PBE+SOC run on fluorite-type In2Au finished: formation enthalpy = -0.2 eV/atom; vs experiment: formation enthalpy -18 kcal/mol (298.15 K)
r2SCAN run on MgAuIn (space group P42/mmc) finished: calculated band gap = 0.0 eV
HSE (33% exact exchange) defect energies in mass action run on 350 °C-annealed GaSb with an AlSb content of 40% and zinc doping of 10^18.9 cm⁻³ (growth conditions: 440 °C, anion share 0.5, 10^−3 bar hydrogen) (remark: in holes, at the solubility limit) finished: log₁₀(doping limit/cm⁻³) = 19.97
PBEsol with the coupling to phonons run on tetragonal Bi2Zr (space group I4/mcm) finished: Sommerfeld constant γ = 2.04 mJ/(mol K²)
DD-RSH-CAM, with the vacuum from r²SCAN+rVV10 run on ZnTe (zinc telluride), (110) surface finished: surface IP (DD-RSH-CAM) = 5.83 eV, surface EA (DD-RSH-CAM) = 3.03 eV; vs experiment: surface ionisation energy 5.75 eV ((110) face); ZnTe (F-43m): surface electron affinity 3.5 eV (300 K)
PBEsol, fully quasi-harmonic run on trigonal Zr4Hf4N (space group P-3m1) finished: mean linear thermal expansion coefficient at room temperature (full QHA, PBEsol) = 7.3 ppm/K
PBEsol+DMFT at 600 K run on rock-salt MnO (space group Fm-3m), double counting: following, kelvin: 600 finished: relative DMFT spectral weight of the magnetic ions at the poorer gap edge (taken as 0 for no gap or a gap set by a wide band) = 0.0 %
PBE+D3(BJ) run on monoclinic Ga3In3S2Se4 (space group Cm), free-standing 2D crystal, number of layers: 1 finished: energy of cleavage = 0.3 J m-2
r2SCAN run on hexagonal K3LaO6 (space group P63/mmc), treated as non-magnetic finished: calculated minimum vertical gap between the valence and conduction bands = 1.84 eV
PBE-D3 run on ZIF with cadmium centers, bromine at ring sites 4 and 5, and chlorine at site 2 finished: refractive index (RI) = 1.499, low-frequency dielectric constant = 2.63, largest pore cavity diameter d_LCD = 8.86 Å
r2SCAN run on AlB2-type scandium diboride finished: resistivity ρ at 300 K = 9 micro-ohm cm; vs experiment: resistivity 15 μΩ cm (295 K)
Stillinger-Weber (force field) run on tetragonal Hg4SeTe3 (space group P-4m2) finished: Voigt–Reuss–Hill shear modulus = 15.21 GPa, aggregate Young's modulus Y (VRH) = 40.96 GPa, elastic stiffness c11 = 66.60 GPa, elastic stiffness c12 = 29.76 GPa, elastic stiffness c13 = 36.85 GPa, elastic stiffness c33 = 59.38 GPa
PBEsol run on tetragonal ZrHfCSi (space group P4/mmm) finished: elastic Debye temperature θ_D = 448.6 K
PET-OMAD-S (machine-learned potential) run on orthorhombic Mo2WTa (space group Cmm2) finished: wavenumber of the lowest-lying optical phonon at the Brillouin zone centre (negative if imaginary) = 97.70 cm-1
PET-OMAD-S (machine-learned potential) run on CuAu-ordered Ga2AsSb (space group P-4m2) finished: volume per atom = 26 Å3/atom
r2SCAN run on orthorhombic AlSiF7 (space group Imma) finished: total magnetic moment per atom = 0.0 μB per atom